formula & space group & system & method & remark & result & expt. \\
\hline
orthorhombic ZrGeTe4 & Cmc21 & geometry from r2SCAN plus rVV10 nonlocal correlation & r2SCAN+rVV10 with independent particles and HSE06's gap, where absorption reaches 1 per μm & by direct transitions alone, 0.36 eV above the indirect gap & calculated optical (excitonic) gap 1.11 eV & band gap = 0.5 eV (photoresponse onset) \\
tetragonal Sc4MgIr5 & P4/mmm & - & r²SCAN & - & unscreened Drude plasma energy 5.26 eV; minimum Drude plasma frequency over polarization directions 5.19 eV; Q_LSP (−ε′/ε″) at 633 nm 0.69; solar-weighted absorptance of an optically thick sample 37 %; T_lum (film thickness 10 nm) 37 %; average interband ε₂ between 800 and 2500 nm 44 & - \\